Calculated properties

BaSrSn (space group Pnma) by r2SCAN => RMS atomic displacement (Ba, a axis, 298 K) 0.214 Å, √⟨u_b²⟩ of Ba at 298 K 0.129 Å, rms vibrational amplitude of barium in the c direction at 298 K 0.123 Å, RMS atomic displacement (Sr, a axis, 298 K) 0.138 Å, √⟨u_b²⟩ of Sr at 298 K 0.189 Å, rms vibrational amplitude of strontium in the c direction at 298 K 0.166 Å
Th2CuSi3 (space group P-6m2) by r2SCAN => color coordinate L* 80, colour parameter a* 3, CIELAB b* -1, chroma C* 3
Lu2CoAl3 (space group P6_3/mmc) by r2SCAN => volume per atom 18 Å³/atom
Sn2PtSe6 (space group P-31m) by HSE06 => calculated band gap 1.5 eV
La2Pt3Si (space group Pmm2) by r2SCAN => real permittivity ε′ at 633 nm -2.7, imaginary part of the dielectric function at 633 nm 14
Ca2AuCuP2 (space group P-6m2), (10-10)-plane biaxial strain: -1% by SevenNet-0 (machine-learned potential) => wavenumber of the lowest-lying optical phonon at the Brillouin zone centre (negative if imaginary) 34.94 cm-1
WPt12Zn3 (space group P4/mmm) by r2SCAN => V_zz(W) 3.35 ×10²¹ V/m², η of the EFG at W 0.00
Sc4Pd3Ga (space group R-3m) by r2SCAN => V_zz(Ga) -1.43 ×10²¹ V/m², η of the EFG at Ga 0.00, Ga quadrupolar coupling constant C_Q (absolute value) 5.91 MHz, max. NQR freq. (Ga) 2.95 MHz
strontium selenite (space group P2_1/m), nitrogen on the oxygen site (NO), at (0.83, 0.25, 0.89), Wyckoff 2e, for the growth condition that minimizes the defect's E_f by r2SCAN with HSE06 band edges => defect formation energy with E_F halfway between the VBM and CBM 3.33 eV
tetragonal ruthenium sesquisilicide, p-type conduction by HSE06+SOC => thermopower at room temperature for a doping level of 1e+18 cm⁻³ 377 μV/K, thermopower at room temperature for a doping level of 1e+19 cm⁻³ 190 μV/K, thermopower at room temperature for a doping level of 1e+20 cm⁻³ 57 μV/K, thermopower at room temperature for a doping level of 1e+21 cm⁻³ 38 μV/K
NbMn8Co3 (space group P3m1) by r2SCAN (remark: doubtful) => volume per atom 13 Å³/atom
Li3Pb2PaSe6 (space group C2/m) by r2SCAN+rVV10 => Se 4p orbital occupancy per atom 4.6, VBM-referenced center of mass of the occupied Se 4p partial DOS -2.13 eV
CuTh2(PO4)3 (space group C2/c) by r2SCAN => bulk-to-shear modulus ratio 2.89, longitudinal speed of sound 5.57 km/s, transverse speed of sound 2.71 km/s, average speed of sound 3.04 km/s, θ_Debye 377 K, minimal lattice thermal conductivity (k_min) 1.1 W/m-K
β-sodium disulfide by r2SCAN-L => heat of formation -1.0 eV per atom; vs lab value: formation enthalpy -398 kJ/mol (powder, 298.15 K, experimental value quoted from the National Bureau of Standards tables)
C24H22O4 (space group P-1) by r2SCAN+rVV10 => C44 15.5 GPa, C55 10.3 GPa, C66 6.0 GPa, C14 -0.5 GPa, C15 -0.3 GPa, C16 1.1 GPa
Y5Rh4Cu (space group P4/mmm) by r2SCAN => modulus of rigidity (G) 36.1 GPa, Young's modulus 97.2 GPa, Poisson ratio (ν) 0.35, theoretical density 7.58 g cm⁻³, hydrostatic bulk modulus 105 GPa, universal elastic anisotropy index 0.23
Ta4CoN2 (space group Cmcm), (130) surface by r2SCAN => surface energy per unit area 2.1 J/m^2
DyAgZrS4 (space group Imma) by r2SCAN shifted to the HSE06 gap => refractive index at 589 nm for light polarized along a 2.99, refractive index for 589 nm light polarised parallel to the b-axis 2.98, refractive index n_c at 589 nm 3.03
As2Te2O9 (space group Cc) by r2SCAN => modulus of rigidity (G) 32.4 GPa, Young's modulus 80.5 GPa, Poisson ratio (ν) 0.24, theoretical density 4.87 g cm⁻³, hydrostatic bulk modulus 48.9 GPa, universal elastic anisotropy index 0.63
LuMg2Cr3S8 (space group R-3m) by r2SCAN => V_zz(Lu) -7.87 ×10²¹ V/m², η of the EFG at Lu 0.00, Lu quadrupolar coupling constant C_Q (absolute value) 664 MHz, max. NQR freq. (Lu) 142 MHz, V_zz(Mg) -0.184 ×10²¹ V/m², η of the EFG at Mg 0.00
Fr2CrF5 (space group P4/mmm) by HSE06 => calculated band gap 4.9 eV
Ba3Sc2TeO9 (space group P63mc), electrons by HSE06+SOC => thermopower at 600 K for a doping level of 1e+18 cm⁻³ -559 μV/K, thermopower at 600 K for a doping level of 1e+19 cm⁻³ -362 μV/K, thermopower at 600 K for a doping level of 1e+20 cm⁻³ -175 μV/K, thermopower at 600 K for a doping level of 1e+21 cm⁻³ -44 μV/K
Rh2AgSi (space group P4/mmm), Al substituting for Si, 1 in 8 by r2SCAN => cell length a 2.880 Å, unit-cell edge length c 6.800 Å, avg. dopant–NN distance (8 neighbors) 2.505 Å, change in average atomic volume 0.273 %
epsilon′-iron monohydride(11-20), film thickness 6.5 Å by HSE06 => work function 3.8 eV
TmCuO2 (space group R-3m) by HSE06 (remark: 4f moments left out) => net magnetization 0.0 μB/atom
DyCuGe (space group P6_3mc) by r2SCAN => dysprosium 5d density of states at the Fermi energy per eV per dysprosium atom 0.27, copper 3d density of states at the Fermi energy per eV per copper atom 0.057, germanium 4s density of states at the Fermi energy per eV per germanium atom 0.004, germanium 4p density of states at the Fermi energy per eV per germanium atom 0.081
SrAg2Si2 (space group P4/nmm) by r2SCAN => plasma energy 5.29 eV, root-mean-square Fermi velocity 7.70 ×10⁵ m/s, bulk resistivity × electron mean free path 14.0 ×10⁻¹⁶ Ω m², ω_p,min 4.43 eV, largest intraband plasma frequency 5.67 eV, ρ_0λ along the best axis 12.2 ×10⁻¹⁶ Ω m²
CaIr2P2 (space group P3_221) by r2SCAN => dimensionless Fröhlich hole–phonon coupling constant 0.233, polaron binding energy E_p (holes) 6.8 meV, polaron mass for holes 0.73 m_e, mean LO phonon frequency ω_LO 29 meV
BaCa2LaIr (space group P4/mmm) by r2SCAN => unscreened Drude plasma energy 2.75 eV, energy of the lowest-lying plasmon 9.63 eV, solar absorptance of an opaque sample 48 %, daylight transmittance of a 10 nm film 32 %, spectral width of the hyperbolic regime 0.00 eV, avg. Im ε_inter for λ from 800 to 2500 nm 23
SrCoN3 (space group C2/m) by r2SCAN => E(VB) − E(VB−1) in the spin channel of the valence-band maximum 0.00 eV
SrGe2I6 (space group C2/m) by SOGGA (remark: doubtful: it includes the strain energy of another functional's geometry) => heat of formation -1.0 eV per atom
MoRh2Cu (space group I4/mmm) by r2SCAN => Mo–Rh nearest-neighbor distance 2.65 Å, Rh–Cu nearest-neighbor distance 2.65 Å